DFT results

* AlN: AlN with 1 C and 2 O added, and 2 N removed, structure 8cc76c: PBEsol energy difference ΔE with respect to the starting configuration 0.33 eV
* cubic KTaO3, (001) plane strained biaxially by -3.6%, remaining dimensions unchanged: WC (remark: doubtful) m_h* (harmonic average over directions) 1.387 m0
* orthorhombic ZrSnS3 (Pnma): r2SCAN+rVV10 net magnetization 0.00 Bohr magnetons per atom
* CrS (P42/mmc): r²SCAN density 3.46 g/cc, decomposition energy (negative if stable) 109 meV per atom, cohesive energy (E_coh) 4.01 eV per atom; vs observed: CrS (monoclinic, C2/c): density 4.14 g/cm³; CrS (phase not stated): cohesive energy 824 kJ/mol (heats of formation)
* Mg3Hg3Se2Te4 (P3m1): HSE calculated minimum vertical band gap 0.930 eV
* NiTi2 (P-3m1): MACE-MPA-0 (machine-learned potential) formation energy per atom -0.05 eV per atom; vs observed: NiTi2 (Fd-3m): formation enthalpy -83.68 kJ/mol (298 K)
* orthorhombic CsSrCl3 (Cmcm): GGA-PBEsol (remark: without LO-TO splitting) maximum zone-center phonon frequency (no LO-TO splitting) 225 cm⁻¹
* trigonal Nb6C7 (P-3m1): r2SCAN+rVV10 density 7.27 g/cc, decomposition energy (negative if stable) 165 meV per atom, cohesive energy (E_coh) 7.73 eV per atom, electronic density of states at the Fermi level N(E_F) 0.38 per eV per atom
* orthorhombic Ge3SeS2 (Pnma): r²SCAN calculated min. direct gap 1.27 eV
* chalcopyrite CuGaSe2 (I-42d): HSE calculated minimum vertical band gap 1.357 eV; vs observed: band gap 1.66 eV (bulk sample grown by CVD)
* trigonal Cd2P2O7 (P-31m): r²SCAN formation energy per atom -2.04 eV per atom
* Ti2AlC MAX phase (P63/mmc): PW91 electronic DOS in a window of about ±0.2 eV centered on the Fermi energy 0.346 states/eV per atom
* tetragonal VMo4SiB2 (I4/mcm): r²SCAN net magnetization 0.00 Bohr magnetons per atom
* orthorhombic Ca2PbO4 (Pbam): HSE06, of the electrons alone, at long wavelengths optical anisotropy Δn 0.102, index of refraction 1.984
* rhombohedral In2NAs (R3m), +2% uniaxial deformation along [0001], cell otherwise fixed: LDA calculated bandgap 0.00 eV
* Ti2AlN (P63/mmc), (11-20) surface, 4.4 Å film: GGA-PBEsol γ_surf 2.44 J/m2
* beta-LiAlH4: r²SCAN frequency of the highest optical mode at q = 0 neglecting LO–TO splitting 1789 cm⁻¹, frequency of the most intense Raman mode in the 120–400 cm⁻¹ range 173 cm⁻¹, dS/dΩ of the strongest Raman line within 120–400 cm⁻¹ 200.2 10⁻⁹ per cm and steradian, differential Raman cross-section per unit volume summed over all non-LO lines between 120 and 400 cm⁻¹ 352.6 10⁻⁹ per cm and steradian, area of the dominant Raman band in the 120–400 cm⁻¹ window normalised to the whole-spectrum area 8 %; vs observed: LiAlH4 (P21/c): highest zone-centre phonon 1837 cm⁻¹ (Raman)
* BaAg4Sb2 (Cmmm): GGA-PBEsol formation energy per atom -0.32 eV per atom
* delta-HfN, [001] axis strained uniaxially by +3%: r²SCAN calculated bandgap 0.00 eV; vs observed: unstrained HfN (Fm-3m): band gap 0 eV (a metal, no gap)
* tetragonal ordered Ge0.25Si0.75 (P-4m2), [110], [001] shear strain component = +3%: HSE calculated bandgap 0.86 eV
* ThOsI (P63/mmc): r2SCAN+rVV10 average volume per atom 31.2 A^3/atom
* tetragonal BeCrO4 (I-4): GGA-PBEsol formation energy per atom -2.06 eV per atom
* CdCl2-type NiI2 (R-3m): r2SCAN+rVV10 (remark: or more) maximum eigenvalue of the hole effective-mass tensor 50 m0
* tetragonal LuFe4Si2 (P42/mnm): GGA-PBEsol average volume per atom 12.6 A^3/atom
* rhombohedral K4BeP2 (R-3m): GGA-PBEsol incompressibility 19 GPa
* post-perovskite NaNiF3: r2SCAN+rVV10 density 4.27 g/cc, decomposition energy (negative if stable) 12 meV per atom, cohesive energy (E_coh) 4.33 eV per atom
* tetragonal Ba2ThS6 (P42/nmc): r2SCAN+rVV10 average volume per atom 26.9 A^3/atom; vs observed: volume 26.68 Å³/atom (100 K, diffraction)
* BaCoSiO4 (Cc): GGA-PBEsol largest atom-resolved magnetic moment 2.28 μB, saturation magnetization 0.00 T, min(E_non-FM) − E_FM -3 meV per magnetic atom
* zincblende MgSe (F-43m): GGA-PBEsol density 3.280 g/cc, average distance from each atom to its closest neighbor 2.570 Å, lattice parameter along the a axis 5.936 Å, shortest interatomic distance involving Mg 2.570 Å; vs observed: MgSe (phase not stated): density 4.21 g/cm³
* monoclinic TmP5 (P21/m): r²SCAN formation energy per atom -0.63 eV per atom
* monoclinic In(NO3)2F (C2/m): r2SCAN+rVV10 calculated min. direct gap 4.25 eV
* 10^20.4 cm⁻³ Cd-doped Ge–10 at.% Si grown at a temperature of 650 °C: r2SCAN log₁₀(p/cm⁻³) 20.37